First-principles data

Task: estimate the PBEsol+DMFT at 600 K, paramagnetic result for Co$_{2}$CrNaS$_{4}$ (space group R$\bar{3}$m, rhombohedral) (double counting: following, kelvin: 600).
Answer: paramagnet's gap by DMFT 1.2 eV, paramagnet's largest lasting local moment along one axis by DMFT 3.2 μB and largest instantaneous local moment along one axis by DMFT 3.38 μB

Task: estimate the PBEsol+DMFT at 600 K with a fixed double counting, paramagnetic result for Mn3AlC (space group Pm-3m) (double counting: fixed, kelvin: 600).
Answer: paramagnet's gap by DMFT 0.0 eV, lasting local moment by DMFT 2.2 μB and instantaneous local moment by DMFT 2.77 μB

Task: estimate the PBEsol+DMFT at 600 K with a fixed double counting, paramagnetic result for Ni$_{5}$Sr (space group P6/mmm, hexagonal) (double counting: fixed, kelvin: 600).
Answer: paramagnet's gap by DMFT 0.0 eV, mass enhancement by DMFT 1.9, electronic heat capacity coefficient γ by DMFT, per formula unit 46.4 mJ/(mol K²), paramagnet's largest lasting local moment along one axis by DMFT 0.3 μB and largest instantaneous local moment along one axis by DMFT 1.01 μB

Task: estimate the PBEsol+DMFT at 600 K with a fixed double counting, paramagnetic result for Co$_{3}$Si (space group Fm$\bar{3}$m, cubic) (double counting: fixed, kelvin: 600).
Answer: paramagnet's gap by DMFT 0.0 eV, paramagnet's largest lasting local moment along one axis by DMFT 1.6 μB and largest instantaneous local moment along one axis by DMFT 1.86 μB
In experiments on Co3Si (phase not stated), the band gap is 0 eV (metallic, no gap).

Q: What does PBEsol+DMFT at 600 K with a fixed double counting, paramagnetic give for L12 FeNi$_{3}$ (space group Pm$\bar{3}$m, cubic) (double counting: fixed, kelvin: 600)?
A: The paramagnet's gap by DMFT is 0.0 eV, the paramagnet's largest lasting local moment along one axis by DMFT is 2.6 μB and the largest instantaneous local moment along one axis by DMFT is 2.78 μB.

Q: What does PBEsol+DMFT at 600 K with a fixed double counting, paramagnetic give for AlCu$_{3}$F$_{12}$Rb$_{2}$ (space group C2, monoclinic) (double counting: fixed, kelvin: 600)?
A: The paramagnet's gap by DMFT is 0.0 eV, the paramagnet's largest lasting local moment along one axis by DMFT is 1.4 μB and the largest instantaneous local moment along one axis by DMFT is 1.49 μB.

Task: estimate the PBEsol+DMFT at 600 K, paramagnetic result for AlAs$_{2}$LiMn (space group P$\bar{4}$m2, tetragonal) (double counting: following, kelvin: 600).
Answer: paramagnet's gap by DMFT 1.0 eV, paramagnet's largest lasting local moment along one axis by DMFT 4.5 μB and largest instantaneous local moment along one axis by DMFT 4.59 μB

Q: What does PBEsol+DMFT at 600 K with U = 8 eV, paramagnetic give for manganochromite (manganese chromite) (u: 8.0, double counting: following, kelvin: 600)?
A: The paramagnet's gap by DMFT is 3.5 eV, the paramagnet's largest lasting local moment along one axis by DMFT is 4.8 μB and the largest instantaneous local moment along one axis by DMFT is 4.85 μB.
Measurements on MnCr2O4 (Fd-3m) find a band gap of 2.5 eV (single crystal, 10 K, optical conductivity onset from reflectivity).

Task: estimate the PBEsol+DMFT at 600 K with a fixed double counting, paramagnetic result for CGeMn$_{2}$Th (space group Cmcm, orthorhombic) (double counting: fixed, kelvin: 600).
Answer: paramagnet's gap by DMFT 0.0 eV, paramagnet's largest lasting local moment along one axis by DMFT 2.2 μB and largest instantaneous local moment along one axis by DMFT 2.82 μB

Q: What does PBEsol+DMFT at 600 K, paramagnetic give for CrO$_{7}$RuSr$_{3}$ (space group I4mm, tetragonal) (double counting: following, kelvin: 600)?
A: The paramagnet's gap by DMFT is 0.7 eV, the paramagnet's largest lasting local moment along one axis by DMFT is 2.8 μB and the largest instantaneous local moment along one axis by DMFT is 3.04 μB.

Task: estimate the PBEsol+DMFT at 600 K with a fixed double counting, paramagnetic result for Ni3Pd4H2 (space group I-4m2) (double counting: fixed, kelvin: 600).
Answer: paramagnet's gap by DMFT 0.0 eV, paramagnet's largest lasting local moment along one axis by DMFT 0.8 μB and largest instantaneous local moment along one axis by DMFT 1.06 μB

Task: estimate the PBEsol+DMFT at 600 K with a fixed double counting, paramagnetic result for ScCrFeSi2 (space group Cmme) (double counting: fixed, kelvin: 600).
Answer: paramagnet's gap by DMFT 0.0 eV, lasting local moment by DMFT 1.8 μB and instantaneous local moment by DMFT 2.61 μB